Calculated properties

Crystal & Symmetry & System & Functional & Remark & Result & expt. \\
\hline
Bi2F12Mn & No. 1 & - & r2SCAN+U & - & phonon entropy at 50 K 46 J/(mol K); phonon entropy at 100 K 126 J/(mol K); phonon entropy at 200 K 274 J/(mol K); phonon entropy at 298 K 390 J/(mol K); phonon entropy at 600 K 626 J/(mol K); phonon entropy at 1000 K 810 J/(mol K) & - \\
FeV3 & No. 223 & - & PBEsol+DMFT & - & coefficient of the T-linear term in the electronic heat capacity 11.232 mJ/(mol K²) & - \\
Sr2ScRhO6 & Fm-3m & - & DFT-r2SCAN & - & distance to the convex hull 0.0 meV per atom; E_coh per atom 5.59 eV/atom; electronic DOS g(E_F) 0.30 per eV per atom; bare electronic specific heat coefficient γ 7.0 mJ/(mol K²); density ρ 5.50 g/cm³ & - \\
LaRh3BP & Cmcm & - & DFT-r2SCAN & - & distance to the convex hull 79 meV per atom; E_coh per atom 5.86 eV/atom; electronic DOS g(E_F) 0.32 per eV per atom; bare electronic specific heat coefficient γ 4.50 mJ/(mol K²); density ρ 8.30 g/cm³ & - \\
Ag5Pd2 & No. 12 & - & DFT-r2SCAN & - & distance to the convex hull 0.0 meV per atom; E_coh per atom 3.30 eV/atom; electronic DOS g(E_F) 0.25 per eV per atom; bare electronic specific heat coefficient γ 4.20 mJ/(mol K²); density ρ 10.82 g/cm³ & - \\
AgGaLa & No. 51 & - & DFT-r2SCAN & - & distance to the convex hull 50 meV per atom; E_coh per atom 3.73 eV/atom; electronic DOS g(E_F) 0.64 per eV per atom; bare electronic specific heat coefficient γ 4.53 mJ/(mol K²); density ρ 7.08 g/cm³ & - \\
beta-iron monoboride (FeB) & - & - & PBEsol+DMFT & - & coefficient of the T-linear term in the electronic heat capacity 22.06 mJ/(mol K²) & Sommerfeld coefficient 10.33 mJ/(mol K²) \\
C2In2NbZr3 & No. 156 & - & PBEsol+DMFT & - & coefficient of the T-linear term in the electronic heat capacity 7.056 mJ/(mol K²) & - \\
La2GaTe & Cmcm & - & r2SCAN+rVV10 & - & distance to the convex hull 36 meV per atom; E_coh per atom 4.75 eV/atom; electronic DOS g(E_F) 0.34 per eV per atom; bare electronic specific heat coefficient γ 3.20 mJ/(mol K²); density ρ 6.35 g/cm³; ΔE_f with SOC -1.252 eV/atom & - \\
CaLa2Al & P4/mmm & - & DFT-r2SCAN & - & distance to the convex hull 93 meV per atom; E_coh per atom 3.54 eV/atom; electronic DOS g(E_F) 0.94 per eV per atom; bare electronic specific heat coefficient γ 8.92 mJ/(mol K²); density ρ 4.08 g/cm³ & - \\
Al2Au5Zn & No. 15 & - & DFT-r2SCAN & - & distance to the convex hull 91 meV per atom; E_coh per atom 3.43 eV/atom; electronic DOS g(E_F) 0.30 per eV per atom; bare electronic specific heat coefficient γ 5.68 mJ/(mol K²); density ρ 12.99 g/cm³; ΔE_f with SOC -0.226 eV/atom & - \\
Ca8N4S & No. 216 & - & DFT-r2SCAN & - & Cv (T = 50 K) 49 J/(mol K); Cv (T = 100 K) 143 J/(mol K); Cv (T = 200 K) 247 J/(mol K); Cv (T = 298 K) 285 J/(mol K); Cv (T = 600 K) 313 J/(mol K); Cv (T = 1000 K) 320 J/(mol K) & - \\
Al6FeGa2 & No. 189 & - & DFT-r2SCAN & - & distance to the convex hull 57 meV per atom; E_coh per atom 3.59 eV/atom; electronic DOS g(E_F) 0.23 per eV per atom; bare electronic specific heat coefficient γ 4.86 mJ/(mol K²); density ρ 4.27 g/cm³ & - \\
C4H8CuF2N2O2 & No. 14 & - & r2SCAN+rVV10 & - & phonon entropy at 50 K 27 J/(mol K); phonon entropy at 100 K 78 J/(mol K); phonon entropy at 200 K 167 J/(mol K); phonon entropy at 298 K 241 J/(mol K); phonon entropy at 600 K 424 J/(mol K); phonon entropy at 1000 K 600 J/(mol K) & - \\
CuAu-type copper indium sulfide (CuInS2) & - & - & r2SCAN, quasi-harmonic to first order, at constant pressure, with the electrons' part, if any & - & heat capacity at constant pressure at 300 K (r2SCAN) 92.4 J/(mol K) & - \\
Al2IrLa & No. 63 & - & DFT-r2SCAN & - & distance to the convex hull 0.0 meV per atom; E_coh per atom 5.43 eV/atom; electronic DOS g(E_F) 0.72 per eV per atom; bare electronic specific heat coefficient γ 6.80 mJ/(mol K²); density ρ 7.63 g/cm³; ΔE_f with SOC -0.871 eV/atom & - \\
ordered Mg0.25Zn0.75Pd & No. 123 & - & DFT-r2SCAN & - & distance to the convex hull 0.0 meV per atom; E_coh per atom 3.45 eV/atom; electronic DOS g(E_F) 0.23 per eV per atom; bare electronic specific heat coefficient γ 1.08 mJ/(mol K²); density ρ 9.38 g/cm³ & - \\
ZrNb2N & P4/nmm & - & PBEsol+DMFT & - & coefficient of the T-linear term in the electronic heat capacity 5.612 mJ/(mol K²) & - \\
CNTh & No. 12 & - & DFT-r2SCAN & - & phonon entropy at 50 K 6.0 J/(mol K); phonon entropy at 100 K 20.4 J/(mol K); phonon entropy at 200 K 48.6 J/(mol K); phonon entropy at 298 K 70.8 J/(mol K); phonon entropy at 600 K 115.8 J/(mol K); phonon entropy at 1000 K 151.8 J/(mol K) & - \\
BiHf2InPt2 & No. 122 & - & DFT-r2SCAN & - & phonon entropy at 50 K 29.4 J/(mol K); phonon entropy at 100 K 91.2 J/(mol K); phonon entropy at 200 K 180.6 J/(mol K); phonon entropy at 298 K 237.6 J/(mol K); phonon entropy at 600 K 340.2 J/(mol K); phonon entropy at 1000 K 416.4 J/(mol K) & - \\
Mo2C & Pnnm & - & DFT-r2SCAN & - & distance to the convex hull 0.0 meV per atom; E_coh per atom 6.42 eV/atom; electronic DOS g(E_F) 0.56 per eV per atom; bare electronic specific heat coefficient γ 3.96 mJ/(mol K²); density ρ 9.11 g/cm³ & Mo2C (Pbcn): Sommerfeld coefficient 5.61 mJ/(mol K²) (at a low temperature, from the heat capacity, on a polycrystal); Mo2C (hexagonal close-packed, P63/mmc): density 9.2 g/cm³ (X-ray density); Mo2C (β, hexagonal, P63/mmc): cohesive energy 7.18 eV per atom (atomization energy from thermochemical data at 298 K) \\
NiPt3Rh & No. 8 & - & PBEsol+DMFT & - & coefficient of the T-linear term in the electronic heat capacity 28.395 mJ/(mol K²) & - \\
FeNiPtV & No. 123 & superlattice, 2/2 stacking & PBEsol+DMFT & - & coefficient of the T-linear term in the electronic heat capacity 20.120 mJ/(mol K²) & - \\
Tb2Ge2O7 (terbium pyrogermanate) & No. 227 & element: Ge & a learned potential, harmonic, on a structure that the potential relaxed and DFT didn't & - & edge ratio ν_high/ν_low of the lowest-lying vibrational band gap predicted by an ML potential (1 for a gapless spectrum) 1; zero-point energy from a machine-learned potential 71.1 meV per atom; S_vib (298 K, MLIP) 195 J/(mol K); Ge phonon band center (MLIP) 278 cm-1; rms displacement of Ge along one axis at 298 K from a machine-learned potential 0.051 Å & - \\
CoNb2P & No. 11 & - & DFT-r2SCAN & - & distance to the convex hull 13 meV per atom; E_coh per atom 5.94 eV/atom; electronic DOS g(E_F) 0.53 per eV per atom; bare electronic specific heat coefficient γ 5.00 mJ/(mol K²); density ρ 7.93 g/cm³ & - \\
Cu4In2MgTi & No. 123 & - & DFT-r2SCAN & - & distance to the convex hull 35 meV per atom; E_coh per atom 3.47 eV/atom; electronic DOS g(E_F) 0.20 per eV per atom; bare electronic specific heat coefficient γ 3.68 mJ/(mol K²); density ρ 7.54 g/cm³ & - \\
FeSi2Zr2 & No. 12 & - & PBEsol+DMFT & - & coefficient of the T-linear term in the electronic heat capacity 7.300 mJ/(mol K²) & - \\
LaNiP2Rh(100) slab & No. 129 & film thickness 6.1 Å & PBEsol+DMFT & - & coefficient of the T-linear term in the electronic heat capacity 6.990 mJ/(mol K²) & - \\
Li2B4O7 (lithium tetraborate) & No. 110 & - & DFT-r2SCAN & - & Cv (T = 50 K) 14 J/(mol K); Cv (T = 100 K) 49 J/(mol K); Cv (T = 200 K) 118 J/(mol K); Cv (T = 298 K) 172 J/(mol K); Cv (T = 600 K) 259 J/(mol K); Cv (T = 1000 K) 296 J/(mol K) & heat capacity 183.05 J/(mol K) (single crystal, 298.15 K, drop calorimetry) \\
melt-quenched amorphous Hf24.2W6.8O68.9 & - & - & r2SCAN+rVV10 & a learned potential made the glass & phonon entropy at 300 K 2.48 k_B per atom; zero-point energy (ZPE) 69.9 meV per atom & - \\
Se5Tl2 & No. 87 & - & DFT-r2SCAN & - & S(298.15 K) 323.33 J/(mol K) & - \\
Pb2Cu3O2(NO3)2(SeO3)2 & Cmc21 & - & r2SCAN+rVV10 & - & Cv (T = 50 K) 122 J/(mol K); Cv (T = 100 K) 230 J/(mol K); Cv (T = 200 K) 345 J/(mol K); Cv (T = 298 K) 414 J/(mol K); Cv (T = 600 K) 511 J/(mol K); Cv (T = 1000 K) 547 J/(mol K) & - \\